Simulation summary

formula; symmetry; case; functional; calculated band gap [eV]; measured
AlRh2Ta (110) surface; P4/mmm; t_film = 8.1 Å; r²SCAN+SOC; 0.00; -
MnPtSn; F-43m; at the lattice parameters of UPtSn; HSE06; 0.00; -
AgBaO6Se2; C2/c; -; HSE06; 1.43; -
Ag8Cd4ReS4Se12Sn3; Cm; -; HSE06; 0.42; -
MgSr; Pm-3m; treated as non-magnetic; r2SCAN; 0.00; -
As4Cr; C2/c; -; HSE06; 0.00; -
η-Co2OTi4; -; -; r2SCAN; 0.00; band gap = 0 eV (metallic, no gap)
Sn2MoSe2Te4; P3m1; -; HISS; 0.00; -
Br4InK3; I4/mmm; (001) biaxial strain, ε = +3.6%; evGW@r²SCAN; 5.11; -
1:2 ordered perovskite barium calcium tantalate; -; -; HSE06; 4.85; -
BeLiSb; P63mc; -; r²SCAN0; 2.14; -
Li2WO4; R-3; start: r²SCAN; GW (G0W0 from r²SCAN); 8.12; optical gap = 3.5 eV (indirect-transition Tauc fit, Kubelka-Munk Tauc plot)
BaFLaS2; P4/nmm; at the lattice parameters of BaLaSe2F; MN15; 2.96; -
BeCs2K2P2; R-3m; -; r²SCAN+rVV10; 1.27; -
Ru8V; I4/mmm; -; rev-vdW-DF2; 0.00; -
PbZrN2; R-3m; -; M08-HX; 2.83; -